Simulation summary

Calculations on Ca₂PbI₆ (P4₂/m) with r²SCAN yield a computed electronic band gap of 3.54 eV.
With r2SCAN, with a core hole, we obtain for Pb₂Al₂Te₅ (P3̄m1) (element: Te) a mean Te 3d5/2 core-level binding energy from core-hole calculations of 572.40 eV and a ΔEB of Te 3d5/2 (max − min over sites) of 1.57 eV.
With PBE+D3(BJ), we obtain for a 2D slab of beta-GaS (4L) a cleavage energy Ecl of 0.29 J/m^2.
With r²SCAN, we obtain for Pb₂GaNbO₆ (Cm) a net magnetization of 0.00 μB/atom.
With PET-OMAD-S (machine-learned potential), we obtain for Nb2AlC MAX phase (P63/mmc) a heat of formation of -0.58 eV per atom.
With PBEsol, we obtain for tetragonal CsO₂ (+3% biaxial strain parallel to (110)) a mean atomic volume of 23.4 Å^3/atom. In the lab, unstrained CsO2 (I4/mmm) shows a volume of 24.55 Å³/atom (diffraction).
Calculations on Ca(SCN)₂ (C2/m) with HSE06 yield a computed electronic band gap of 3.86 eV.
With PBEsol, we obtain for PtCoO₂ (R3̄m) (+1.5% biaxial strain parallel to (0001)) (remark: doubtful) a bare c-axis plasma frequency ωp,c of 0.074 eV, a directionally averaged resistivity–mean free path product of 22.14 10⁻¹⁶ Ω m² and a ρλ along the c-axis of 77350 10⁻¹⁶ Ω m².
With PBE, we obtain for MgAuGa (P-62m) a computed electronic band gap of 0.00 eV.
With r²SCAN, we obtain for zinc-blende ZnSe (F-43m) (-2% biaxial strain in the (001) plane) a total energy per atom referenced to zero strain of 5.003 meV atom⁻¹ and an average in-plane stress (tensile positive) of -1.710 GPa.
With r2SCAN+U, we obtain for Ba5Mn2Te2F10 (R-3m) a theoretical density of 4.75 g/cm³ and a signed distance to the hull of all other phases (positive above) of 43 meV atom⁻¹.
Calculations on Lu₄Nb₂O₁₁ (P1̄) with PBE yield a mean atomic volume of 12.7 Å^3/atom.
With rev-vdW-DF2, we obtain for W₃MoSe₈ (P6̄m2) a directional harmonic mean hole mass ⟨1/mh*⟩⁻¹ of 0.953 m_e.
Calculations on the (112̄0) facet of wurtzite GaSb (thickness t = 8.6 Å) with LDA yield a computed electronic band gap of 0.85 eV. Measurements on GaSb (P63mc) find a band gap of 0.84 eV (nanostructure, monochromated valence EELS onset).
Calculations on RbNdO₂ (R3̄m) with self-consistent phonons (a learned potential corrected by PBEsol, on DFT's structure as the potential relaxed it when warm) yield a phonon free energy Fph (300 K, SCPH, PBEsol-corrected machine-learning force field) of -6.6 meV atom⁻¹, an atomic volume at 300 K from SCPH with a PBEsol-corrected machine-learning potential of 18.73 Å^3/atom and a degree of anharmonicity σ at 300 K from SCPH, as relaxed with a machine-learning potential corrected to PBEsol of 0.26. In experiments on it, the volume is 18.70 Å³/atom (diffraction).
With PBEsol, we obtain for the (100) facet of Zn₆SeTe₅ (C2) (thickness t = 12.7 Å) a γ_surf of 0.33 J/m^2.